r2SCAN meta-GGA predicts that Sc3AuZn2 (P4/mmm) has a density of states at the Fermi energy of 0.66 per eV per atom.
HSE06 hybrid DFT gives the (001) surface of Mg3ZnO4 (P4/mmm) (ending in ZnO over MgO, from the bulk band edges) a surface ionization potential (IP) of 5.95 eV.
r2SCAN meta-GGA predicts that AuGa (Pnma) has a density of states at the Fermi level with spin-orbit coupling of 0.24 per eV per atom.
r2SCAN meta-GGA predicts that AlCa3N3 (Cmce) has an elastic constant C44 of 77.4 GPa, an elastic constant C55 of 51.1 GPa and an elastic constant C66 of 13.4 GPa.
r2SCAN with HSE06 band edges predicts that In substituting for Sn (In_Sn) in O8P2SnSrZn (P-1) has a charge-state transition level (+/-) referenced to the VBM of 2.07 eV and a charge-state transition level (+/-) under the CBM of 2.45 eV.
r2SCAN with HSE06 band edges predicts that Mn on Zn's site in Zn4V2O9 (P21) (site 2a at 0.28 0.7 0.39, in the growth that favours it most) has a ΔE_f(q = +5) with the Fermi energy at the VBM of -4.15 eV, a ΔE_f(q = +4) with the Fermi energy at the VBM of -4.19 eV, a ΔE_f(q = +3) with the Fermi energy at the VBM of -3.77 eV, a ΔE_f(q = +2) with the Fermi energy at the VBM of -2.98 eV and a ΔE_f(q = +1) with the Fermi energy at the VBM of -1.82 eV.
r2SCAN+rVV10 predicts that Cs3HoSb2 (Ibam) has an energy separation between the two highest valence bands of 0.22 eV.
HSE06+BSE predicts that NbO4Y (P2/c) (P = 5 GPa) has a binding energy E_bind of the lowest momentum-direct exciton of 1.059 eV, a lowest bright exciton energy of 4.827 eV and an index of refraction n at a wavelength of 589 nm accounting for electron-hole attraction of 2.249.
r2SCAN meta-GGA predicts that Hf3NZr (Cm) has an average atomic basin volume of hafnium from Bader analysis of 20.6 Å3, an average atomic basin volume of zirconium from Bader analysis of 21.0 Å3 and an average atomic basin volume of nitrogen from Bader analysis of 11.3 Å3.
r2SCAN+D3(BJ)-ATM predicts that Sr3Zn3BiAs2H3 (R3) (at 5 GPa) has a theoretical electronic band gap of 1.52 eV.
DD-RSH-CAM predicts that Mg on Al's site in Al5As3S3 (Pmm2) (site 2g at 0 0.35 0.03) (remark: further charges may be stable) has a charge-state transition level (0/-) referenced to the VBM of 0.59 eV and a charge-state transition level (0/-) under the CBM of 2.08 eV.
r2SCAN+rVV10 gives Bi8Ca3Pd4 (Pbam) a Re(ε) at 633 nm of -7.4 and an imaginary dielectric function ε_2(633 nm) of 19.
r2SCAN+rVV10 gives Ca4F2Sb3Sr2 (I4/mmm) an average atomic basin volume of strontium from Bader analysis of 21.7 Å3, an average atomic basin volume of calcium from Bader analysis of 14.4 Å3, an average atomic basin volume of antimony from Bader analysis of 54.3 Å3 and an average atomic basin volume of fluorine from Bader analysis of 15.1 Å3.
HSE06 hybrid DFT predicts that vanadium substituting for Si adjacent to F substituting for C in 4H-CSi (remark: shallow levels aren't counted) has a minimum stable charge of -1 e.
r2SCAN+rVV10 gives LiTcO4·3H2O (P6_3mc) an in-plane (ab) hole effective mass of 26 mₑ and a m*_h,∥c of 2.7 mₑ.
r2SCAN meta-GGA predicts that the (310) surface plane of MoNb4Sb4 (I4/m) (terminated by Sb (out of NbSb), with Nb, Sb, Nb (out of NbSb) and Mo beneath) has a work function φ of 4.69 eV.
PBEsol+U gives ilmenite NiTiO3 (R-3) (-0.5% uniaxial strain along [0001]) (remark: not the ground state) a total magnetic moment per atom of 0.40 μB/atom. Experimentally, unstrained NiTiO3 (R-3) has a saturation moment per atom of 0.446 μB (in a saturating field, 1.5 K, pulsed-field magnetisation).
r2SCAN+rVV10 gives melt-quenched amorphous Sn–Ga–In–O (18.8 at.% Sn, 10.1 at.% Ga, 7.2 at.% In and 63.8 at.% O) (remark: a learned potential made the glass) an ion-clamped dielectric constant of 4.18 and a static permittivity ε_s of 13.7.
HISS gives Cu2HgPbSe4 (I-42m) an average volume per atom of 25.2 Å^3/atom.
r2SCAN+rVV10 predicts that AcLaNa2S4 (P2/m) has an average atomic basin volume of sodium from Bader analysis of 9.8 Å3, an average atomic basin volume of lanthanum from Bader analysis of 21.3 Å3, an average atomic basin volume of actinium from Bader analysis of 24.4 Å3 and an average atomic basin volume of sulfur from Bader analysis of 35.7 Å3.
r2SCAN meta-GGA gives Mg7(HAsO4)4(AsO4)2 (P-1) a m_e* at 18° from the (100) plane normal of 0.44 mₑ, a m_e* at 19° from [01−1] of 0.46 mₑ and a m_e* at 8° from [1−1−1] of 0.48 mₑ.
r2SCAN with spin–orbit coupling gives Ni3Ti-type Pt3Ti (remark: The undoped crystal's own electrons and holes change the coefficient by 10 μV/K or more up to 10²¹ per cm³ at 300 K, up to 10²¹ at 600 K and up to 10²¹ at 900 K, and the second set's often at heavier doping and lower temperature too. Those values, of which some even have their sign reversed, hang on the overlap, and on giving electrons and holes the same relaxation time. HSE06 gives these bands no gap) a Seebeck coefficient at zero doping and 300 K with 1/τ(E) ∝ DOS(E) of 2 μV/K, a Seebeck coefficient at zero doping and 600 K with 1/τ(E) ∝ DOS(E) of 10 μV/K and a Seebeck coefficient at zero doping and 900 K with 1/τ(E) ∝ DOS(E) of 21 μV/K.
r2SCAN+rVV10 with HSE06 band edges gives monoclinic BaTi2O5(10-1) covered by Co2Si-type Ni2Ge(101) (remark: this method failed a lab check: a barrier's change between two metals on one substrate) an n-type SBH of 1.22 eV and a p-type SBH of 2.35 eV.
r2SCAN with spin–orbit coupling gives hole transport in ordered Mg0.25Cd0.75Se (P-43m) a maximum PF/τ at 300 K of 8.0 ×10¹⁰ W/(m K² s), a maximum PF/τ at 600 K of 29 ×10¹⁰ W/(m K² s) and a maximum PF/τ at 900 K of 54 ×10¹⁰ W/(m K² s).